We ran r²SCAN+U on Cr2MgO6 (space group Amm2, #38) and found that its V/N is 15 Å³ per atom. When VMoNbC3 (space group Imm2) is calculated with r2SCAN, the V/N is 10 Å³ per atom. When Pb2NaLiCl6 (space group R3, #146) (ordering with R3 symmetry, 12% of pairs unlike) is calculated with PET-OMAD-S (machine-learned potential), the V/N is 27 Å³ per atom. When Bi3LaO4I4 (space group Amm2, #38) is calculated with r²SCAN+rVV10, the V/N is 25 Å³ per atom. We ran r2SCAN on GaCuPdIr (space group F-43m, #216) and found that its V/N is 13 Å³ per atom. We ran r²SCAN+rVV10 on ErCsSiS4 (space group P212121, #19) and found that its V/N is 26 Å³ per atom. Experimentally, ErCsSiS4 (P212121) has a volume of 26.51 Å³/atom (diffraction). We ran r²SCAN+rVV10 on Y3GeTaCl5 (space group P1) and found that its V/N is 27 Å³ per atom. We ran r2SCAN on YIn(PO4)2 (space group I-4m2) and found that its V/N is 12 Å³ per atom. When SnCs2BrCl3I2 (space group Cm, #8) is calculated with HSE06, the V/N is 40 Å³ per atom. We ran r2SCAN on wurtzite CdO (space group P63mc, #186) and found that its V/N is 16 Å³ per atom. As measured, CdO (Fm-3m) has a volume of 12.94 Å³/atom (diffraction). When Ru2MoNb3 (space group Cmmm, #65) is calculated with BEEF-vdW, the V/N is 16 Å³ per atom. We ran r2SCAN on Sr2SeO5 (space group Pnma, #62) (spin-unpolarized) and found that its V/N is 13 Å³ per atom. When Ba3Ge4 (space group Immm, #71) (pressurized to 6 GPa) is calculated with PBEsol, the V/N is 26 Å³ per atom. Experimentally, Ba3Ge4 (Cmmm) at ambient pressure has a volume of 31.12 Å³/atom (diffraction). When In2MgSeSTe2 (space group P1, #1) is calculated with PET-OMat-S (machine-learned potential), the V/N is 32 Å³ per atom. We ran PBEsol on Cd3MgTe4 (space group P-43m, #215) and found that its V/N is 34 Å³ per atom. We ran PET-OMat-S (machine-learned potential) on URhIn (space group P-62m) (remark: doubtful: it relaxed to a cell whose proportions differ from the given one's by over 8%) and found that its V/N is 21 Å³ per atom. We ran PBEsol on PbLi2S2Se (space group Cmc21, #36) and found that its V/N is 24 Å³ per atom. When Y3RhPd2Ga3 (space group P-62m) is calculated with r2SCAN, the V/N is 19 Å³ per atom. When RhAg2CaCl8 (space group P2/m, #10) is calculated with r²SCAN+rVV10, the V/N is 23 Å³ per atom. We ran rev-vdW-DF2 on Sb3Te4 (space group R-3m) and found that its V/N is 32 Å³ per atom. We ran r2SCAN on Al6NbTi (space group Cmmm, #65) and found that its V/N is 16 Å³ per atom. When NbTaCe2N6 (space group P21/c, #14) is calculated with r2SCAN, the V/N is 13 Å³ per atom. When GeSi3 (space group R-3m, #166) is calculated with GFN1-xTB (tight binding), the V/N is 23 Å³ per atom. We ran r2SCAN on Pd6NiTi2 (space group Fmmm, #69) and found that its V/N is 15 Å³ per atom.